tetragonal SrAu2O4 (I41/a, No. 88) by DFT-HSE06 → cell volume per atom 14 Å³ per atom [expt.: volume = 13.88 Å³/atom (diffraction)]
amorphous Si0.68Al0.18Ca0.14O1.18N0.39 by DFT-r2SCAN (remark: a learned potential made the glass) → static relative permittivity εr 7.021
tetradymite-type Bi2Te2Se (R-3m, No. 166), +3% uniaxial strain along [11-20] by rVV10 → elastic strain energy 4.423 meV per atom, σ (uniaxial, tension positive) 1.371 GPa
tetragonal ordered ZnTe0.5Se0.5 (P-4m2, No. 115), at 600 K by r2SCAN+rVV10 → 50% quantile of the κL-weighted phonon frequency distribution 39 cm⁻¹, 90% quantile of the κL-weighted phonon frequency distribution 90 cm⁻¹
cubic Sc6Ni13Ga4 (Im-3m, No. 229) by DFT-r2SCAN → Sc 3d orbital occupancy per atom 1.9, Sc 3d-band center vs. EF (occupied states) -2.45 eV, Ni 3d orbital occupancy per atom 8.9, Ni 3d-band center vs. EF (occupied states) -2.23 eV, Ga 4s orbital occupancy per atom 1.3, Ga 4s-band center vs. EF (occupied states) -7.48 eV
La2Fe2Ge2C (C2/m) by DFT-r2SCAN → shear modulus G 49.9 GPa, Young modulus 124 GPa, negative ratio of transverse to axial strain 0.25, D_calc 6.80 g/cm3, B 77.8 GPa, universal elastic anisotropy index 1.1
cubic ordered Hf0.75Zr0.25C (Pm-3m, No. 221), (100) facet by r2SCAN+rVV10 → E_surf 2.1 J/m²
orthorhombic ordered Hf0.2Zr0.8 (Imma, No. 74) by DFT-r2SCAN → unscreened Drude plasma energy 3.67 eV, minimum Drude plasma frequency over polarization directions 3.24 eV, energy of the lowest plasmon mode 8.06 eV, plasmonic quality factor −ε1/ε2 at 633 nm 0.09, fraction of incident sunlight absorbed by an opaque specimen 39 %, daylight transmittance of a 10 nm film 20 %
triclinic Mo8NbW (P-1, No. 2) by DFT-r2SCAN → wavenumber of the lowest-lying optical phonon at the Brillouin zone centre (negative if imaginary) 143.6 cm⁻¹
tetragonal Ce3Re2N6 (I4/mmm, No. 139) by DFT-r2SCAN → magnitude of ms(Ce) with SOC 0.30 Bohr magnetons, total spin mag. moment incl. SO coupling 1.00 μB per formula unit
WN2 (P63/mmc) by DFT-r2SCAN → bulk modulus K 378 GPa
AgScSnSe4 (Imma), at 300 K by r2SCAN+rVV10 → lattice thermal conductivity κL 1.8 W/m-K, isotopically pure lattice thermal conductivity 1.9 W/m-K, lattice thermal conductivity at a grain size of 100 nm 1.2 W/m-K, phononic thermal diffusivity 1.2 mm²/s, CV per unit volume 1.57 MJ/(m³ K), Cv-weighted anharmonic phonon linewidth as % of frequency 3.4
K2FeAlB2P4O16(OH)2 (P1) by r2SCAN+U → hull distance 0.0 meV per atom, D_calc 2.96 g/cm3
monoclinic CuPdSe (C2/m, No. 12) by DFT-r2SCAN → unscreened Drude plasma energy 3.92 eV, minimum Drude plasma frequency over polarization directions 3.47 eV, energy of the lowest plasmon mode 17.14 eV, fraction of incident sunlight absorbed by an opaque specimen 45 %, daylight transmittance of a 10 nm film 34 %, hyperbolic spectral bandwidth Δ(ħω) 0.00 eV
HP-potassium triborate by DFT-r2SCAN → avg. Bader charge (K) 0.89 e, avg. Bader charge (B) 2.44 e, avg. Bader charge (O) -1.64 e
Sc3TeS2 (P-3m1), at 3 GPa by rev-vdW-DF2 → density of electronic states g(E) within roughly 0.4 eV on either side of the Fermi level 0.586 states/eV per atom
Sr2SmNbO6 (P21/c) by DFT-r2SCAN (remark: 4f levels left out) → hull distance 0.0 meV per atom, D_calc 5.88 g/cm3
beta-indium monoselenide (P63/mmc, No. 194) by r2SCAN+rVV10 → LTC in the direction of easiest heat flow at 300 K from the phonon Boltzmann equation at the r2SCAN level 12.11 W/m-K
monoclinic MgTi2O2(PO4)2 (P21/c, No. 14) by DFT-r2SCAN → high-frequency relative permittivity 3.59, ionic dielectric constant ε_ion 7.30, n 1.90, Δn 0.156, R (below Eg) 0.096, αel 19.2 Å³ per formula unit
monoclinic Na2LaPuO6 (P21/c, No. 14) by DFT-r2SCAN → cell volume per atom 14 Å³ per atom
Bi2W2O9 (Pbcn) by DFT-r2SCAN → C44 42.5 GPa, C55 52.6 GPa, C66 64.4 GPa
tetragonal HoNi2Ge2 (I4/mmm, No. 139), (101) facet, terminated by half a layer of Ho, with Ni beneath by DFT-r2SCAN → electron work function 3.6 eV
triclinic In15IrTaV15O64 (P1, No. 1) by DFT-r2SCAN → D_calc 6.04 g/cm3, energy relative to competing phases 58 meV per atom, cohesive energy 5.37 eV per atom
YScO3 (Pnma) by DFT-r2SCAN → orientation-averaged linear CTE (100 K) 2.7 ppm/K, orientation-averaged linear CTE (200 K) 5.8 ppm/K, orientation-averaged linear CTE (300 K) 7.3 ppm/K, orientation-averaged linear CTE (400 K) 8.1 ppm/K, orientation-averaged linear CTE (500 K) 8.5 ppm/K, orientation-averaged linear CTE (700 K) 8.9 ppm/K